Computed values

Fe₅OsBe₄Si₆ (P4/mmm) was studied in DFT-r2SCAN, where its ρ_calc equals 6.94 g/cm^3, its cohesive energy (E_coh) equals 4.91 eV atom⁻¹ and its DOS(EF) equals 0.042 per eV per atom.

Ca₄AsSe₂Cl (I4/mmm) (in the Ca₄AsS₂Cl lattice) was studied in DD-r2SCANH, where its calculated smallest valence-to-conduction band gap at the same k-point equals 2.455 eV.

Within DFT-r2SCAN, CaPd₆Au₆ (Immm) is found to have a calcium electric field gradient (Vzz) of -0.21 ×10²¹ V/m², a (Vxx − Vyy)/Vzz at the Ca site of 0.45, a magnitude of the Ca quadrupole coupling constant of 0.208 MHz and a highest zero-field quadrupole resonance frequency of the Ca nuclei of 0.044 MHz.

Within r2SCAN+rVV10, Rb2PdSb2 (Cmcm) is found to have an avg. Bader charge (Rb) of 0.75 e, an avg. Bader charge (Pd) of -0.52 e and an avg. Bader charge (Sb) of -0.49 e.

Within HSE06 + spin-orbit coupling, holes in BaV2O6 (C222) is found to have a (PF/τ)_max (300 K) of 7.1 ×10¹⁰ W/(m K² s), a (PF/τ)_max (600 K) of 8.9 ×10¹⁰ W/(m K² s) and a (PF/τ)_max (900 K) of 9.0 ×10¹⁰ W/(m K² s).

Within r2SCAN+rVV10, CuGaBrCl₃ (P1) is found to have an E_form of -1.05 eV atom⁻¹.

A neutral O monovacancy in beta-manganese dioxide (oxygen chemical potential at its upper limit) was studied in r2SCAN+U, where its total magnetic moment change ΔM equals 0.0 μB.

Within DFT-HSE06, Cu₃O (P3̄1m) (at 3 gigapascals) is found to have a wavenumber of the lowest-lying optical phonon at the Brillouin zone centre (negative if imaginary) of 105.5 cm⁻¹.

SrGa₂Si₂O₈ (C2/c) was studied in DFT-r2SCAN, where its vibrational free energy at 50 K equals 83 meV atom⁻¹, its vibrational free energy at 100 K equals 81 meV atom⁻¹, its vibrational free energy at 200 K equals 71 meV atom⁻¹, its vibrational free energy at 298 K equals 55 meV atom⁻¹, its vibrational free energy at 600 K equals -28 meV atom⁻¹ and its vibrational free energy at 1000 K equals -190 meV atom⁻¹.

Rb2MnTe2 (Ibam) was studied in r2SCAN+rVV10, where its mean atoms-in-molecules (AIM) basin volume for Rb equals 31.3 Å^3, its mean atoms-in-molecules (AIM) basin volume for Mn equals 15.9 Å^3 and its mean atoms-in-molecules (AIM) basin volume for Te equals 57.0 Å^3.

wurtzite indium phosphide (P6₃mc) (+3% shear, axes [112̄0] and [0001]) was studied in DFT-HSE06, where its calculated smallest valence-to-conduction band gap at the same k-point equals 1.384 eV, its strain energy per atom equals 2.128 meV atom⁻¹ and its shear stress equals 0.884 GPa. Measurements on InP (P63mc) find a band gap of 1.42 eV (nanostructure, 300 K, photoluminescence).

WSi₃ (P4₂/mnm) was studied in DFT-r2SCAN, where its magnetization M equals 0.00 Bohr magnetons per atom.

Within r2SCAN+rVV10 with HSE06 band edges, Al(111) on YAlO3(001) (orthorhombic perovskite structure) is found to have an n-type SBH of 2.82 eV.

SrAgZnAl₂ (Imm2) was studied in DFT-r2SCAN, where its volume-normalised absorption cross-section of a small spherical particle in water over 400–700 nm equals 21 μm²/μm³ and its volume-normalised absorption cross-section of a small spherical particle in water over 700–1350 nm equals 5.6 μm²/μm³.

Co2B2O5 (P-1) (at 600 K) was studied in r2SCAN+U, where its a-axis lattice thermal conductivity equals 3.2 W/(m·K), its κL,b equals 2.9 W/(m·K) and its LTC along the c-axis equals 3.0 W/(m·K).

C₁₂H₂₁ClN₂O (P1̄) was studied in r2SCAN+rVV10, where its energy offset between the first and second valence bands equals 0.00 eV.

Within DFT-r2SCAN, Cs₂KZrF₆ (R3̄) is found to have a magnetization M of 0.00 Bohr magnetons per atom.

MgPdPt (P6₃/mmc) was studied in DFT-r2SCAN, where its g(EF) equals 0.56 per eV per atom.

RbAgSe₄ (P2₁2₁2₁) was studied in r2SCAN+rVV10, where its shear elastic modulus equals 11.0 GPa, its modulus of elasticity equals 27.8 GPa, its Poisson ratio (ν) equals 0.27, its ρ_calc equals 4.99 g/cm^3, its bulk modulus of elasticity equals 19.4 GPa and its universal anisotropic index equals 0.41.

Ca₂PdGa₃Al₄ (P4̄m2) was studied in r2SCAN+rVV10, where its density of states within about 0.2 eV of the Fermi energy equals 0.293 states/eV per atom.

6H-CaAlSi (P63/mmc) was studied in DFT-r2SCAN, where its shear elastic modulus equals 43.2 GPa, its modulus of elasticity equals 105 GPa, its Poisson ratio (ν) equals 0.21, its ρ_calc equals 2.36 g/cm^3, its bulk modulus of elasticity equals 54.1 GPa and its universal anisotropic index equals 0.43.

ordered WSi₁.₅Ge₀.₅ (Amm2) was studied in LAK, where its density of states within about 0.4 eV of the Fermi energy equals 0.307 states/eV per atom.

Sc6GaAl3 (P21/m) was studied in DFT-r2SCAN, where its E_form equals -0.43 eV atom⁻¹.

Na₂Fe₂OSe₂ (I4/mmm) was studied in DFT-r2SCAN, where its E_form equals -1.05 eV atom⁻¹.